First-principles data

At the r2SCAN meta-GGA level, AlIr3Sc4 (space group P4/mmm) shows a volume of 17.1 Å³ per atom. According to r2SCAN meta-GGA, NiDyB4 (space group I4/mmm) has a volume of 9.9 Å³ per atom. According to r2SCAN+rVV10, GaSe2 (space group P-1) has a volume of 25.6 Å³ per atom. According to PET-OMAD-S (machine-learned potential), PdPtSi (space group F-43m) has a volume of 15.1 Å³ per atom. According to r2SCAN meta-GGA, Ba3Pd4Ge4 (space group Immm) has a volume of 23.9 Å³ per atom. At the HISS level, PbGe3SSe3 (space group Cm) ([010] axis strained uniaxially by -1.5%) shows a volume of 24.7 Å³ per atom. According to r2SCAN+rVV10, NbNi3 (space group Pmmn) (+2% uniaxial strain along [010]) has a volume of 12.0 Å³ per atom. When unstrained NbNi3 (Pmmn) is measured, the volume is 12.32 Å³/atom (diffraction). According to PET-MAD-S 1.6 (machine-learned potential), Al2GaN3 (space group I4/mmm) (at a pressure of 5 GPa) has a volume of 8.5 Å³ per atom. According to optPBE-vdW, W4S6TeSe (space group Cm) has a volume of 20.5 Å³ per atom. According to DFT (PBEsol), SnRh3 (space group Fmmm) has a volume of 14.9 Å³ per atom. According to SevenNet-0 (machine-learned potential), Co2FeAl (space group Fm-3m) (+1.5% uniaxial strain along [111]) has a volume of 11.7 Å³ per atom. According to HSE06 hybrid DFT, A-type Y2O3 (space group P-3m1) has a volume of 13.5 Å³ per atom. As measured, Y2O3 (Ia-3) has a volume of 15.07 Å³/atom (298 K, diffraction). At the r2SCAN meta-GGA level, ScHfTaO6 (space group P42nm) shows a volume of 12.1 Å³ per atom. According to r2SCAN meta-GGA, Zn8NbTa3 (space group P3m1) has a volume of 14.6 Å³ per atom. At the r2SCAN meta-GGA level, KC6 (space group P6/mmm) shows a volume of 12.2 Å³ per atom. According to WC, Zn4CdS3Te2 (space group R3m) has a volume of 24.2 Å³ per atom. According to r2SCAN+rVV10, C14H22CoN4O12 (space group P-1) has a volume of 8.8 Å³ per atom. At the r2SCAN+rVV10 level, C12H8Ag2FeN8 (space group C2/c) shows a volume of 11.2 Å³ per atom. According to r2SCAN meta-GGA, NaO2 (space group Cmce) has a volume of 12.7 Å³ per atom. When NaO2 (Pnnm) is measured, the volume is 13.53 Å³/atom (diffraction). At the HSE06+D3 level, C6H10F6N2Si (space group P2/c) (at a pressure of 4 GPa) shows a volume of 8.2 Å³ per atom. When C6H10F6N2Si (P2/c) at ambient pressure is measured, the volume is 9.40 Å³/atom (100 K, diffraction). According to r2SCAN meta-GGA, ZrHf2ScC2N2 (space group P21/m) has a volume of 12.1 Å³ per atom. At the DFT (PBEsol) level, Cd7S3Te4 (space group R3m) shows a volume of 30.0 Å³ per atom. At the r2SCAN+D3(BJ) level, Ca2LiAsO (space group P4/mmm) shows a volume of 17.6 Å³ per atom. At the r2SCAN meta-GGA level, InSc3O2 (space group Pmmn) shows a volume of 18.0 Å³ per atom. According to r2SCAN meta-GGA, CuLiSi4P6 (space group Cm) has a volume of 18.3 Å³ per atom. According to HSE06 hybrid DFT, OsMgBiBaO6 (space group R3) has a volume of 13.2 Å³ per atom. According to r2SCAN+rVV10, PaIn2BaCl8 (space group Pmmm) has a volume of 30.1 Å³ per atom. At the r2SCAN meta-GGA level, AlPt2Ca2 (space group Immm) shows a volume of 21.3 Å³ per atom. According to r2SCAN+U, CrMg3Li6Si2O12 (space group P1) has a volume of 10.5 Å³ per atom. At the r2SCAN+rVV10 level, MoInO6 (space group C2/m) shows a volume of 14.9 Å³ per atom. At the r2SCAN meta-GGA level, Ni3Fe5 (space group P4/mmm) shows a volume of 11.4 Å³ per atom. At the r2SCAN meta-GGA level, ReW23N48 (space group C222) shows a volume of 20.7 Å³ per atom.